compound	symmetry	system	lab value	method	remark	formation energy per atom [eV/atom]
Rb₄Ge₃B₆O₁₇	Cc	-	-	r2SCAN meta-GGA	-	-2.3
Cs₂ZnBiH	P2₁/m	-	-	r2SCAN+rVV10	-	-0.4
TlTcH₂Cl₈	C2/m	-	-	r2SCAN+rVV10	-	-0.9
Ca₂RuO₄ (dicalcium ruthenate)	I4/mmm	-	-	HSE06 hybrid DFT	doubtful: it includes the strain energy of another functional's geometry	-2.1
IrBiSb	P2₁/c	-	-	r2SCAN meta-GGA	-	-0.2
In₆Ga	Pbcm	-	-	r2SCAN meta-GGA	-	0.0
LaFeO₃ (lanthanum iron oxide)	Imma	-	LaFeO3 (Pnma): formation enthalpy -1351 kJ/mol (compiled experimental thermochemistry)	r2SCAN+U	-	-2.8
LiAuSe₂	C2/m	-	-	r2SCAN+rVV10	-	-0.5
Er₂CoGe₆	Cmce	-	-	r2SCAN+rVV10	-	-0.6
CaSnTe₂	P4/mmm	-	-	r2SCAN+rVV10	-	-1.1
GaAlO3	I-4m2	-	-	r2SCAN meta-GGA	-	-2.5
Mo₂SnS₃Se₃	P3m1	-	-	LAK	doubtful: it includes the strain energy of another functional's geometry	-0.4
Sr₂Pd₃Sn	R-3m	-	-	r2SCAN meta-GGA	-	-0.7
C₁₉H₁₂F₅NO₂S	P-1	-	-	r2SCAN+rVV10	-	-0.3
pyrochlore Tl₂Mn₂O₇	-	-	-	r2SCAN meta-GGA	-	-1.5
VSiGe	P3₁12	-	-	r2SCAN meta-GGA	doubtful: it includes the strain energy of another functional's geometry	-0.3
ordered La₂GaSn₁.₅Ge₁.₅	C2	-	-	BEEF-vdW	doubtful: it includes the strain energy of another functional's geometry	-0.6
MoS₁.₄₈₅Te₀.₅₁₅	R3m	random mixed crystal	-	r2SCAN+rVV10	-	-0.8
Sr2Pb(OH)8	P21/c	-	-	r2SCAN meta-GGA	-	-1.6
Ta₃Zr₂CN₄	P3m1	-	-	SG4	-	-1.1
LaFeCoP₂	I-4m2	-	-	r2SCAN meta-GGA	-	-1.0
KMnP₃O₉	R3	-	-	r2SCAN+U	-	-2.5
Na₂USe₃	C2/m	-	-	r2SCAN+U	-	-1.5
La₂NiSb	Pnma	-	-	optB86b-vdW	doubtful: it includes the strain energy of another functional's geometry	-0.8